Task: estimate the r2SCAN result for Cs2CdTe2 (Ibam) (remark: without LO-TO splitting).
Answer: highest Γ-point phonon frequency 151 cm^-1

Experiment gives unstrained CoNaO2 (R-3m) a highest zone-centre phonon of 586 cm⁻¹ (powder, Raman scattering).
Q: What does PBEsol give for O3-type CoNaO₂ ([1-100] axis strained by +1%, remaining dimensions unchanged) (remark: without LO-TO splitting)?
A: The highest Γ-point phonon frequency is 571 cm^-1.

Q: What does r2SCAN give for CuGe2P3 (Imm2) (remark: without LO-TO splitting)?
A: The highest Γ-point phonon frequency is 404 cm^-1.

Q: What does rVV10 give for Ge₂S₃Se (Pm) (+2% isotropic strain within the (100) plane) (remark: without LO-TO splitting)?
A: The highest Γ-point phonon frequency is 328 cm^-1.

Q: What does r2SCAN give for CuMgLaP₂ (P3m1) (remark: without LO-TO splitting)?
A: The highest Γ-point phonon frequency is 375 cm^-1.

Q: What does HSE06 give for Li₂GeO₃ (Cmc2₁) (remark: without LO-TO splitting)?
A: The highest Γ-point phonon frequency is 820 cm^-1.

Q: What does r2SCAN give for Tb₃SbO₇ (Cmcm) (remark: without LO-TO splitting)?
A: The highest Γ-point phonon frequency is 787 cm^-1.

Q: What does PBEsol give for PtNi4 (I4/m) (-3% uniaxial strain along [110]) (remark: without LO-TO splitting)?
A: The highest Γ-point phonon frequency is 278 cm^-1.